Computed values

With PBEsol+DMFT, we obtain for HfCo6Ga5 (Cmmm) an electronic specific heat coefficient of 39.16 mJ/(mol K²).
In experiments on NbS2 (P63/mmc), the Sommerfeld coefficient is 18.39 mJ/(mol K²) (below 10 K, from the heat capacity, on a polycrystal). Calculations on 1T-NbS2 with PBEsol+DMFT yield an electronic specific heat coefficient of 5.322 mJ/(mol K²).
Calculations on ordered CrSb0.25P1.75 (P1) (under 20 GPa) with PBEsol+DMFT yield an electronic specific heat coefficient of 2.307 mJ/(mol K²).
Calculations on YNiZn4 (R3m) (lattice fixed to that of YPdZn4) with PBEsol+DMFT yield an electronic specific heat coefficient of 9.396 mJ/(mol K²).
Calculations on Sc2CoGaGe (C2/m) with PBEsol+DMFT yield an electronic specific heat coefficient of 8.480 mJ/(mol K²).
With PBEsol+DMFT, we obtain for Ir4Co2Ru3 (Immm) an electronic specific heat coefficient of 24.228 mJ/(mol K²).
With PBEsol+DMFT, we obtain for LaCuO3 (R-3c) (-1.2% strain applied along the [11-20] axis) an electronic specific heat coefficient of 3.585 mJ/(mol K²).
With PBEsol+DMFT, we obtain for TiNbB4 (Pmmm) (1 + 1 superlattice) an electronic specific heat coefficient of 3.906 mJ/(mol K²).
Calculations on Mn3Al5 (P4/mmm) with PBEsol+DMFT yield an electronic specific heat coefficient of 78.096 mJ/(mol K²).
With PBEsol+DMFT, we obtain for Mg2YFe2 (I4/mmm) an electronic specific heat coefficient of 131.80 mJ/(mol K²).
With PBEsol+DMFT, we obtain for IrPtNiGa (P4/nmm) an electronic specific heat coefficient of 18.492 mJ/(mol K²).
With PBEsol+DMFT, we obtain for Ti2PbN (R-3m) an electronic specific heat coefficient of 6.264 mJ/(mol K²).
With PBEsol+DMFT, we obtain for ordered V2NbMo0.5W0.5Te8 (Amm2) an electronic specific heat coefficient of 56.21 mJ/(mol K²).
Calculations on a thin film exposing the (001) face of CrP4 (thickness ≈ 11 Å, Sb substituted for the outermost P) with PBEsol+DMFT yield an electronic specific heat coefficient of 10.335 mJ/(mol K²).
With PBEsol+DMFT, we obtain for the (10-10) face of PdPtSb2 (P-3m1) (t_film = 3.6 Å) an electronic specific heat coefficient of 10.504 mJ/(mol K²).
Calculations on LuCo2Ge2 (I4/mmm) (-3% uniaxial strain along [001]) with PBEsol+DMFT yield an electronic specific heat coefficient of 11.575 mJ/(mol K²).
Calculations on the (010) face of Y2Rh2In (Immm) (t_film = 8.7 Å) with PBEsol+DMFT yield an electronic specific heat coefficient of 7.905 mJ/(mol K²).
With PBEsol+DMFT, we obtain for the (100) face of HfCoSi (P4/nmm) (t_film = 5.5 Å) an electronic specific heat coefficient of 11.934 mJ/(mol K²).
With PBEsol+DMFT, we obtain for ZrV3P2 (I4mm) an electronic specific heat coefficient of 16.686 mJ/(mol K²).
With PBEsol+DMFT, we obtain for PtNi3 (R-3m) an electronic specific heat coefficient of 63.88 mJ/(mol K²).
Measurements on Nb0.5Ta0.5 (alloy, Im-3m) find a Sommerfeld coefficient of 6.53 mJ/(mol K²). With PBEsol+DMFT, we obtain for TaNb (R-3m) an electronic specific heat coefficient of 4.110 mJ/(mol K²).
With PBEsol+DMFT, we obtain for La2NiCuSi4 (Amm2) (under biaxial strain of +2.4% in the (001) plane) an electronic specific heat coefficient of 5.312 mJ/(mol K²).
With PBEsol+DMFT, we obtain for Co5Cu2 (C2/m) an electronic specific heat coefficient of 124.18 mJ/(mol K²).
Calculations on Re2CoSn3 (Cmmm) (lattice fixed to that of Mn2CoSn3) with PBEsol+DMFT yield an electronic specific heat coefficient of 21.516 mJ/(mol K²).
Calculations on Ti6In6P2N (C2/m) with PBEsol+DMFT yield an electronic specific heat coefficient of 20.67 mJ/(mol K²).
With PBEsol+DMFT, we obtain for MgScTi (P4/nmm) an electronic specific heat coefficient of 8.871 mJ/(mol K²).
When Fe2B (I4/mcm) is measured, the Sommerfeld coefficient is 10.641 mJ/(mol K²). With PBEsol+DMFT, we obtain for tetragonal Fe2B (I4/mcm) an electronic specific heat coefficient of 43.95 mJ/(mol K²).
With PBEsol+DMFT, we obtain for Sc3VRu4 (R-3m) an electronic specific heat coefficient of 10.272 mJ/(mol K²).
Calculations on IrCo2Pt (P4/nmm) with PBEsol+DMFT yield an electronic specific heat coefficient of 28.252 mJ/(mol K²).
With PBEsol+DMFT, we obtain for the (100) face of HfNb2Ga2 (P4/mbm) (t_film = 7.0 Å) an electronic specific heat coefficient of 20.130 mJ/(mol K²).
Calculations on WPt2Ni (P4/mmm) with PBEsol+DMFT yield an electronic specific heat coefficient of 18.548 mJ/(mol K²).
With PBEsol+DMFT, we obtain for FeNi2Te4 (C2/m) (under biaxial strain of +2% in the (001) plane) an electronic specific heat coefficient of 23.121 mJ/(mol K²).